First-principles data

According to the Hubbard-I limit (on PBEsol, with multiplets scaled to measurement), Eu₂PBr₂ in P3̄m1 has a valence state of the f-block ion (Hubbard-I limit) of 2.5 and a valence-band-to-f charge-transfer energy in the Hubbard-I approximation of 0.7 eV.